Calculated properties

Ti$_2$CrH$_2$ (space group I4/mmm) was studied in r2SCAN+rVV10, where its enthalpy of formation equals -0.22 eV atom⁻¹.
Within PET-OMat-S (machine-learned potential), LuFeNO (space group P4/mmm) (remark: without LO-TO splitting) is found to have a top zone-centre optical mode of 512 1/cm.
Ca2NpIr3 (space group R-3m) was studied in r²SCAN, where its worst-axis resistivity scaling figure of merit ρ$_0$ × λ equals 22.1 ×10⁻¹⁶ Ω m² and its degree of transport spin polarisation equals -22 %.
Tl$_4$SBrF (space group P2$_1$/m) was studied in r2SCAN+rVV10, where its calculated E$_{gap}$ equals 1.37 eV.
NiAg$_2$Cu$_5$ (space group R3m) was studied in SevenNet-l3i5 (machine-learned potential), where its enthalpy of formation equals 0.13 eV atom⁻¹.
Electrons in Ba6Mg7H26 (space group Immm) was studied in HSE06 with spin–orbit coupling, where its Seebeck coefficient α for a doping density of 1e+18/cm³ at 300 K equals -560 uV/K, its Seebeck coefficient α for a doping density of 1e+19/cm³ at 300 K equals -362 uV/K, its Seebeck coefficient α for a doping density of 1e+20/cm³ at 300 K equals -169 uV/K and its Seebeck coefficient α for a doping density of 1e+21/cm³ at 300 K equals -15 uV/K.
C$_4$H$_6$CaN$_6$O$_8$P$_2$ (space group P2$_1$/c) was studied in r2SCAN+rVV10, where its second-order elastic constant C$_{44}$ equals 30.8 GPa, its second-order elastic constant C$_{55}$ equals 18.1 GPa, its second-order elastic constant C$_{66}$ equals 14.2 GPa, its second-order elastic constant C$_{15}$ equals -19.6 GPa, its second-order elastic constant C$_{25}$ equals 2.0 GPa and its second-order elastic constant C$_{35}$ equals -3.4 GPa.
Within r²SCAN, Pr$_3$OsSi (space group Fmmm) is found to have a volume of 26.1 Å^3/atom.
Within r²SCAN, the (31-40) surface of Ba3InCl3F6 (space group P63/m) (ending in 2 Cl over BaCl (out of BaClF6), 2 F (out of BaClF6), Ba, Ba, In, 2 Cl, BaClF4 (out of BaClF6), 6 F (out of BaClF6) and Ba, from the bulk band edges) is found to have a surface ionization potential (IP) of 6.94 eV.
Ca$_2$AgRuO$_6$ (space group R3) (calculated at 300 K) was studied in r²SCAN, where its median mean free path of heat-carrying phonons equals 23 nm, its median group velocity v$_g$ of the heat carriers equals 2.7 km s⁻¹ and its median relaxation time of heat-carrying phonons equals 6.9 ps.
zinc selenide was studied in revTPSS, where its bulk elastic modulus equals 61 GPa. As measured, it has a bulk modulus of 64.9 GPa (polycrystal, ultrasonic pulse-echo overlap).
Within r²SCAN, NaZn(SO$_4$)F (space group C2/c) is found to have a bulk elastic modulus of 71 GPa.
Within r2SCAN+rVV10, SrAuSb (space group P6$_3$/mmc) is found to have a L* (CIELAB colour) of 77, an a* coordinate in CIELAB color space of 0.00, a b* coordinate in CIELAB colour space of 2 and a C* of 2.
Within r²SCAN, Cs2AcIO6 (space group R-3m) is found to have an energy above the convex hull of 28 meV per atom, an E$_{coh}$ of 4.08 eV atom⁻¹, a calculated density of 6.11 g/cm³ and a DFT+SOC formation energy of -1.750 eV atom⁻¹.
ZrFe$_4$Ga (space group F$\bar{4}$3m) was studied in r²SCAN, where its interband ε$_2$ at 3 eV equals 17 and its interband ε$_2$ at 5 eV equals 10.
BiSc2IrO8 (space group Cmmm) was studied in r2SCAN and HSE06, where its low-frequency dielectric constant equals 21.3.